Computed values

When amorphous Ge0.05Si0.14Te0.45S0.36 is calculated with r²SCAN with HSE06's shift (remark: a learned potential made the glass), the n(1550 nm) is 2.973.
We ran an estimate of Ce³⁺'s light (r²SCAN+U ΔSCF and a learned potential's force constants, scaled to measurement) on Rb2NaGdH6 [Fm-3m, no. 225] and found that its predicted energy of the 5d–4f luminescence of Ce³⁺ is 1.87 eV.